First-principles data

r²SCAN+rVV10 run on Y(0001)/B-terminated Ta2B(001) finished: work of separation = 3.36 J m⁻², W_adh (upper limit 2 × metal surface energy) = 2.42 J m⁻², contact angle θ = 0 °, film–substrate separation = 1.99 Å
r2SCAN run on N4 Sc1 Zr4 (I4/m), (310) surface (remark: on (310), N next to Zr, H to Sc and Zr) finished: r2SCAN activation energy for dissociation of adsorbed NH3 = 0.79 eV, r2SCAN transition-state energy for NH3 dissociation = -0.119 eV
r²SCAN+SOC run on Ag2 Al2 S1 Te3 (C2), holes finished: peak τ-scaled power factor σS²/τ at room temperature under the constraint abs(S) ≥ 100 μV K⁻¹ = 5.4 ×10¹⁰ W/(m K² s)
r²SCAN+SOC run on Ag2 Sr1 Te2 (P-3m1) finished: intrinsic electrical conductivity in the a direction divided by the relaxation time at 600 K = 1.7e-05 ×10¹⁸ per Ω m s, intrinsic electrical conductivity in the a direction divided by the relaxation time at 900 K = 0.0017 ×10¹⁸ per Ω m s, intrinsic c-axis conductivity per unit relaxation time (σ_c/τ) at T = 600 K = 1.7e-05 ×10¹⁸ per Ω m s, intrinsic c-axis conductivity per unit relaxation time (σ_c/τ) at T = 900 K = 0.0018 ×10¹⁸ per Ω m s
r²SCAN+U+rVV10 run on O2 Sn1 (I4/m) finished: volumetric mass density = 5.58 g/cm³ [lab value: O2 Sn1 (tetragonal, P42/mnm): density 7 g/cm³]
r²SCAN+rVV10 run on amorphous Si60Al27B13 oxide (remark: a learned potential made the glass) finished: specific mass = 2.33 g/cm³
r²SCAN with HSE06 band edges run on Ba2SrO3 (Immm), Sr on Ba's site, in the growth that favours it most finished: formation energy ΔE_f with the Fermi level at the center of the bandgap = -0.09 eV
r²SCAN+rVV10 run on P42/mnm GeO2(100) on P4/nmm ThOS(001) finished: work of separation = 0.258 J m⁻², minimum interfacial distance = 3.13 Å, interface dipole (ID) = 0.162 eV
rev-vdW-DF2 run on Mg1 Te2 (P-3m1) finished: formation energy from the elements = -0.3 eV per atom
r²SCAN0 run on Ba3 O9 Y4 (R32) finished: calculated E_gap = 5.8 eV [lab value: Ba3 O9 Y4 (R3): band gap 5.59 eV (powder, diffuse reflectance)]
r2SCAN run on Bi1 Lu1 O6 Ra1 Sr1 (Pc) finished: formation energy from the elements = -2.6 eV per atom
r2SCAN run on Al1 P3 Pt7 Sr2 (I-4m2) finished: plasma frequency ω_p = 2.40 eV, square root of the mean-square Fermi velocity = 3.50 ×10⁵ m/s, ρλ = 31.7 ×10⁻¹⁶ Ω m², ħω_p,min = 0.73 eV, largest principal plasma frequency = 2.89 eV, ρλ product along the best axis = 22.1 ×10⁻¹⁶ Ω m²
r²SCAN+rVV10 shifted to the HSE06 gap run on Ag1 I6 Li2 Sc1 (R3) finished: direct absorption onset at α = 1 μm⁻¹ = 3.11 eV, calculated absorption edge offset above E_g = 0.03 eV, direct absorption onset at α = 10 μm⁻¹ = 3.24 eV, α_direct at λ = 589 nm = 0.00 per μm, limiting efficiency of a 0.5-micrometre-thick solar cell based on the direct absorption spectrum = 3.3 %
r2SCAN run on Al3 Ca4 Ga1 O10 (C2/m) finished: CBM effective mass = 0.42 m0
r2SCAN run on Ba2 F6 Mg1 (P-3m1), temperature: 300 K finished: cubic-to-harmonic force ratio in percent at classical thermal displacements = 17, percentage share of four-phonon interactions in the scattering of heat-conducting phonons = 15, 100 × κ_C/(κ_P + κ_C) = 17
r²SCAN+rVV10 with HSE06 band edges run on In3 Sc3 Se8 Zr1 (R-3m), Tm_In defect (remark: further charges may be stable) finished: number of unpaired non-4f electrons (q = +2) = 0.00, number of unpaired non-4f electrons (q = +1) = 1